Simulation summary

formula	symmetry	case	functional	volume per atom [Å^3/atom]	lab value
sodium lithium lead oxide NaLi<sub>3</sub>Pb<sub>2</sub>O<sub>6</sub>	C2/m, no. 12	-	r²SCAN	11.5	-
GaAlO3	R3m	-	r²SCAN	9.5	-
intermetallic Zr<sub>2</sub>Ni<sub>3</sub>	Fdd2, no. 43	-	r²SCAN	15.0	-
CaYCuTeSe2	Cmcm	-	r2SCAN+rVV10	25.2	-
ruthenium tungsten oxide RuWO<sub>4</sub>	P-42<sub>1</sub>m, no. 113	-	r2SCAN+rVV10	10.8	-
intermetallic TaW<sub>2</sub>Mo	Immm, no. 71	-	MS-PBEl	16.1	-
cesium calcium cadmium telluride Cs<sub>2</sub>CaCd<sub>2</sub>Te<sub>4</sub>	C2/m, no. 12	-	GGA-PBEsol	36.7	-
BaAg2Sn2	C2/m	-	r²SCAN	27.0	BaAg2Sn2 (I4/mmm): volume 26.26 Å³/atom (diffraction)
ordered BeSe<sub>0.5</sub>S<sub>0.5</sub>	P-4m2, no. 115	-	HSE	15.6	-
ordered Ba<sub>0.5</sub>Ca<sub>0.5</sub>Ag	P4/mmm, no. 123	-	r²SCAN	29.3	-
Ta2In2CS2	R-3m	-	vdW-DF3-opt2	19.1	-
cesium platinum neptunium oxide CsPtNpO<sub>6</sub>	Imma, no. 74	-	r²SCAN	16.4	-
In<sub>8</sub>As<sub>7</sub>N	F-43m, no. 216	-	r2SCAN+rVV10	26.2	-
intermetallic CsK<sub>3</sub>Mg<sub>2</sub>Sn<sub>2</sub>	Pm, no. 6	-	r²SCAN	41.6	-
intermetallic TiMo<sub>4</sub>	C2/m, no. 12	+1% biaxial strain in the (010) plane	SevenNet-l3i5 (machine-learned potential)	16.0	-
SnHfSi2O8	P2/m	-	GGA-PBEsol	10.0	-